Calculated properties

MgInSb in Pnma (T/K = 300) was studied in r2SCAN+rVV10, where its median mean free path Λ of thermal energy carriers equals 10 nm, its thermal-conductivity-weighted median phonon group velocity equals 1.4 km s⁻¹ and its τ_median of heat-conducting phonons equals 7.9 ps.

Within r2SCAN+rVV10, NH₄H₂PO₃ in P2₁/c is found to have a distance to the convex hull of 8 meV per atom, an atomisation energy per atom of 3.91 eV per atom and a mass per unit volume of 1.78 g/cm^3. When it is measured, the density is 1.672 g/cm³ (monoclinic).

TiRh₄Pt₄ in Cm was studied in DFT-r2SCAN, where its N(EF) with SOC equals 1.01 per eV per atom and its cohesive energy with SOC equals 5.53 eV per atom.

La₁₂Ni₆Ag in Im-3 was studied in DFT-r2SCAN, where its electronic density of states at the Fermi level N(EF) equals 0.94 per eV per atom.

Within DFT-r2SCAN, YIn(PO4)2 in I-4m2 is found to have a most intense Raman peak of 1007 cm^-1, an area % of the strongest Raman peak of 28, a Raman efficiency of the strongest peak of 42 ×10⁻⁹ per cm per sr, a total Raman scattering efficiency of 150 ×10⁻⁹ per cm per sr and a mean ε∞ of 3.21.

BaLuAgTeS₂ in P2₁/m was studied in r2SCAN+rVV10, where its 4d-projected electron count per Ag site in the occupied bands equals 9.8, its mean energy of the filled silver 4d states measured from the valence band edge equals -4.91 eV, its 5p-projected electron count per Ba site in the occupied bands equals 6.0, its mean energy of the filled barium 5p states measured from the valence band edge equals -13.86 eV, its 5d-projected electron count per Lu site in the occupied bands equals 1.9 and its 4f-projected electron count per Lu site in the occupied bands equals 14.

YBiTe in P4/nmm was studied in r2SCAN+rVV10, where its color coordinate L* equals 65, its CIELAB a* equals 2, its CIELAB b* equals -9 and its CIELAB chroma C* equals 9.

Within DFT-r2SCAN, V₆SnSi in Pm-3 is found to have an incompressibility of 186 GPa.

AgAuTe₄ in P2/c was studied in r2SCAN+D3, where its lattice constant a equals 8.932 Å, its b lattice parameter equals 4.512 Å, its c equals 10.193 Å and its lattice angle β equals 124.05 degrees. Experiment gives it b = 4.478 Å (X-ray structure refinement, on the paper's own axes).

Within DFT-PBEsol, Pb4Se3Te in Imm2 is found to have a mass per unit volume of 6.854 g/cm^3, a mean distance to the closest neighbouring atom of 2.959 Å, a lattice constant a of 4.793 Å, a b lattice parameter of 12.44 Å, a c of 9.702 Å and an average Pb-site bond length (4 nearest neighbors) of 3.025 Å.

K2SnF6 in P42/mnm was studied in DFT-r2SCAN, where its electron band mass equals 0.74 m₀.

HoRh(100) grown on MgSc₂S₄(100) was studied in r2SCAN+rVV10, where its shortest nearest-neighbour distance across the interface equals 2.32 Å and its interface dipole potential equals -1.55 eV.